DFT results

With GW (G0W0@HSE06), we obtain for BN (Fmm2) (+4.5% shear strain between [100] and [010]) a computed smallest valence-to-conduction band gap at the same k-point of 6.772 eV. Experiment gives BN (hexagonal (h-BN), P63/mmc) a smallest direct gap of 6.45 eV (film, doped, 300 K, photocurrent excitation spectroscopy).

With MVS, we obtain for AuVF₆ (R-3) (+2% uniaxial strain along [0001]) a computed smallest valence-to-conduction band gap at the same k-point of 1.062 eV.

With HSE, we obtain for BaTiTa₂O₈ (P-3m1) a computed smallest valence-to-conduction band gap at the same k-point of 4.719 eV.

Calculations on ordered Hf₀.₇₅Zr₀.₂₅S₂ (R-3m) with TASK yield a computed smallest valence-to-conduction band gap at the same k-point of 1.867 eV.